Al4SbAs3 in I-42m was studied in DFT-PBEsol, where its atomic volume equals 24.4 Å^3/atom.

orthorhombic FeLi2CsF6 in Immm, no. 71 was studied in DFT-r2SCAN, where its atomic volume equals 14.5 Å^3/atom.

Re2Os2P in P63/mmc was studied in DFT-PBE, where its atomic volume equals 14.1 Å^3/atom.

orthorhombic LiAlO2 (lithium aluminum oxide) in Pna21, no. 33 was studied in DFT-PBE, where its atomic volume equals 10.4 Å^3/atom. Experiment gives LiAlO2 (P41212) a volume of 10.52 Å³/atom (diffraction).

cubic AgLiSe in P-43m, no. 215 was studied in DFT-r2SCAN, where its atomic volume equals 19.7 Å^3/atom.

Within r2SCAN+rVV10, rhombohedral IrRh3Ba2 in R-3m, no. 166 is found to have an atomic volume of 20.0 Å^3/atom.

Within r2SCAN+rVV10, trigonal Pb3Ca4Te2I10 in P-3m1, no. 164 is found to have an atomic volume of 39.5 Å^3/atom.

Within PBE+D2, MgO (magnesia) is found to have an atomic volume of 9.3 Å^3/atom. Measurements on it find a volume of 9.34 Å³/atom (diffraction).

Within DFT-HSE06, orthorhombic YLiS2 in Cmmm, no. 65 is found to have an atomic volume of 20.5 Å^3/atom.

monoclinic Cd2Ba5Sb4O2 in C2/m, no. 12 was studied in DFT-r2SCAN, where its atomic volume equals 30.1 Å^3/atom. Measurements on Cd2Ba5Sb4O2 (C2/m) find a volume of 29.47 Å³/atom (200 K, diffraction).

La2AlCl in I41/amd was studied in r2SCAN+rVV10, where its atomic volume equals 28.9 Å^3/atom.

rhombohedral SiAsH in R3c, no. 161 was studied in r2SCAN+rVV10, where its atomic volume equals 18.2 Å^3/atom.